Computed values

Q: What does PBE0@PBE give for MgZnO₂ in R3m?
A: The calculated direct gap Eg,dir is 4.072 eV.
In experiments on MgZnO2 (alloy, P63mc), the band gap is 4.5 eV (film).

Task: estimate the B3LYP result for Cd₂ZnSeTe₂ in I4̄m2.
Answer: calculated direct gap Eg,dir 1.803 eV